Calculated properties

crystal & space group & case & functional & remark & result & experimental value \\
\hline
CaLa2Co & R-3m & - & r2SCAN meta-GGA & - & shear modulus μ 8.3 GPa; Young's modulus E 22.2 GPa; Poisson's ratio σ 0.34; mass per unit volume 4.50 g/cm^3; inverse volume compressibility 22.5 GPa; universal anisotropy index A^U 1.9 & - \\
BaSrSi4 & C2221 & - & r2SCAN meta-GGA & - & Ba 5p electron count per atom (filled states) 6.0; normalized first moment of the occupied Ba 5p projected density of states about EF -14.01 eV; Si 3p electron count per atom (filled states) 3.3; normalized first moment of the occupied Si 3p projected density of states about EF -3.47 eV & - \\
KAu2P & I-42d & -0.75% biaxial strain in the (001) plane & vdW-DF-C09 & - & calculated Eg (direct) 0.886 eV & - \\
V3NiRu4 & I4/mmm & - & r2SCAN meta-GGA & - & Ru NQCC (absolute value) 31.6 MHz; highest NQR transition frequency for Ru 9.19 MHz & - \\
AlB2-type ytterbium disilicide & - & - & r2SCAN meta-GGA & - & partial DOS of Yb 5d states at EF per eV and Yb atom 0.28; partial DOS of Yb 4f states at EF per eV and Yb atom 0.38; partial DOS of Si 3p states at EF per eV and Si atom 0.16 & - \\
Zr3In2Ga & P4/mmm & - & HSE06 hybrid DFT & - & elastic stiffness constant C33 169.4 GPa; elastic stiffness constant C44 84.84 GPa; Poisson's ratio (Hill) 0.265; longitudinal acoustic velocity (polycrystalline average) 4.903 km s⁻¹; shear sound speed (polycrystalline) 2.771 km s⁻¹; Debye temperature derived from elastic moduli 333.9 K & - \\
KPaTiO5 & C2/c & - & r2SCAN meta-GGA & - & electron DOS effective mass 30 m_e; effective conduction band density of states (300 K) 4.1e+21 cm^-3; CB1–CB2 separation 0.00 eV; hole effective mass 2.8 m_e; mh* (DOS) 4.0 m_e; effective density of states in the valence band at 300 K 2e+20 cm^-3 & - \\
double perovskite Sr2CaReO6 (10-1) & - & O termination above O & r2SCAN meta-GGA & - & average surface stress (fxx + fyy)/2 (positive in tension) 0.5 N/m & - \\
Tl4CrBr7 & C2/m & - & r2SCAN+U+rVV10 & - & chromium site moment 3.08 μ_B & - \\
RbTl2WCl8 & P2/m & - & r2SCAN+U+rVV10 shifted to the HSE06 gap & - & long-wavelength index of refraction 2.24; electronic part of the relative permittivity (εel) 5.03; 589 nm refractive index 1.90; long-wavelength Δn 0.479; birefringence value (Δn) at λ = 589 nm 0.304; direct absorption onset at α = 1 μm⁻¹ 1.33 eV & - \\
calcium aluminum silicon nitride & P2_1 & - & r2SCAN meta-GGA & - & maximum thickness-shear electromechanical coupling coefficient k² 4.4 %; maximum e31,f of a clamped film 0.77 C/m2; highest figure of merit for piezoelectric energy harvesting 6.5 GPa & - \\
InGaP2 & P3m1 & - & DFT (PBEsol) & - & V/N 23 Å3/atom & - \\
W2Ta2C3 & C2/m & - & DFT (PBEsol) & - & ΔEf -0.4 eV per atom & - \\
Cu3FeGaRh3O9 & P3m1 & - & r2SCAN+U & - & B0 192 GPa & - \\
Sr5CaFe4O12 & Amm2 & O_{i} & r2SCAN+U & may include the filling of a band & binding energy for single-O insertion 0.48 eV & - \\
Hf2Ti3Ga4 & P2_1/c & - & r2SCAN meta-GGA & - & largest sphere-integrated spin magnetic moment 0.89 μ_B; energy by which the best altermagnetic configuration is favored over the best non-altermagnetic one -62 meV per magnetic atom & - \\
ScNbGa & P4/nmm & - & r2SCAN meta-GGA & elastically unstable & elastic modulus c11 132 GPa; elastic modulus c12 138 GPa; elastic modulus c13 52.2 GPa; elastic modulus c33 208 GPa; elastic modulus c44 61.5 GPa; elastic modulus c66 97.2 GPa & - \\
V2Si2O7 & Fd-3m & - & HSE06 hybrid DFT & - & calculated Eg (direct) 3.66 eV & - \\
HfCu4Au & F-43m & on the lattice of HfNi4Au & r2SCAN meta-GGA & - & ρ(300 K) 24 uOhm cm & - \\
Mg2CdHgZnSe5 & Cm & - & DFT (PBEsol) & - & average of the 4 shortest interatomic distances from the Se site 2.575 Å & - \\
TaNbRhCu & Pmmm & - & r2SCAN meta-GGA & - & spectral width of the indefinite-permittivity range 0.00 eV; interband ε2 averaged over 800–2500 nm 49 & - \\
Fm-3m LaBi(100) on Pm-3m BaSnO3(100) & - & - & r2SCAN+rVV10 & this method failed a lab check: work of separation & ideal work of separation (W_sep) 1.28 J m⁻² & - \\
stannite-type Cu2HgSnS4 & - & - & HSE06 hybrid DFT & - & calculated energy gap 0.9 eV & band gap 0.83 eV (powder, UV/Vis/NIR diffuse reflectance) \\
Li2TaVO6 & R3 & - & G₀W₀@r2SCAN & - & calculated QP gap at the G0W0 level 4.14 eV & - \\
YFe2Ge2 (100) & I4/mmm & 7.9 Å film & DFT (PBEsol) & - & specific surface energy 1.9 J m⁻² & - \\
CdBeTe2 (010) & Pna2_1 & - & r2SCAN+rVV10 & - & specific surface energy 0.4 J m⁻² & - \\
CrVCoSi & F-43m & - & DFT (PBEsol) & - & lowest optical-branch frequency at the BZ center (negative for an imaginary mode) 217.0 cm-1 & - \\
La3Ni2IrZn3 & P-62m & - & r2SCAN meta-GGA & - & average Bader volume per La atom 22.1 Å³; average Bader volume per Ni atom 20.2 Å³; average Bader volume per Ir atom 24.3 Å³; average Bader volume per Zn atom 17.0 Å³ & - \\
AgZnAlS3 & Cm & - & HSE06 hybrid DFT & - & lowest optical-branch frequency at the BZ center (negative for an imaginary mode) 51.88 cm-1 & - \\
NbCoB2 & Pnma & - & r2SCAN meta-GGA & - & net magnetic moment μ 0.0 μ_B/atom & - \\
zinc-blende indium monoarsenide & - & Pt_{In}, 1 in 16 & r2SCAN+D3(BJ) & - & substitutional energy 1.9 eV & - \\
KTlWF6 & P-31c & - & r2SCAN+U & - & potassium electric field gradient (Vzz) 1.54 ×10²¹ V/m²; K quadrupolar asymmetry parameter ηQ 0.00; K NQCC (absolute value) 2.24 MHz; highest NQR transition frequency for K 1.12 MHz; thallium electric field gradient (Vzz) 4.76 ×10²¹ V/m²; Tl quadrupolar asymmetry parameter ηQ 0.00 & - \\